DFT results

Task: estimate the r²SCAN+rVV10 result for the random-alloy phase of (SbxBi1−x)2Se3 (x = 0.125) in #62.
Answer: formation energy per atom -0.41 eV per atom

Q: What does HSE06 give for Mo3WN2 in Pmm2?
A: The formation energy per atom is -0.25 eV per atom.

Task: estimate the vdW-DF-cx result for MgFe2O3 in #71 (remark: doubtful: it includes the strain energy of another functional's geometry).
Answer: formation energy per atom -1.62 eV per atom

Q: What does BLYP give for Rb3Ta2AsS11 in #9 (remark: it relaxed far from the starting structure)?
A: The formation energy per atom is -0.90 eV per atom.

Q: What does optB88-vdW give for α-calcium silicon nitride?
A: The formation energy per atom is -1.42 eV per atom.

Task: estimate the r2SCAN result for NaYbIrH6 in F-43m.
Answer: formation energy per atom -0.63 eV per atom

Task: estimate the r²SCAN+rVV10 result for Cs2NaAs7 in #14.
Answer: formation energy per atom -0.46 eV per atom

Q: What does r²SCAN+rVV10 give for BiCrSe2 in #166?
A: The formation energy per atom is -0.60 eV per atom.

Q: What does r2SCAN give for Sc4MgB6 in #65?
A: The formation energy per atom is -0.70 eV per atom.

Experiment gives Ag3Sn (Pmmn) a formation enthalpy of -18.8 kJ/mol, or -0.0486 eV per atom (extrapolated from measurements at 327 to 427 K, at 298 K, by electromotive force measurements).
Task: estimate the PBEsol result for orthorhombic Ag3Sn.
Answer: formation energy per atom -0.06 eV per atom

Q: What does r²SCAN+rVV10 give for Cu2AsTe4 in #111?
A: The formation energy per atom is 0.04 eV per atom.

Task: estimate the r2SCAN result for In3Al2P3Sb2 in #160.
Answer: formation energy per atom -0.32 eV per atom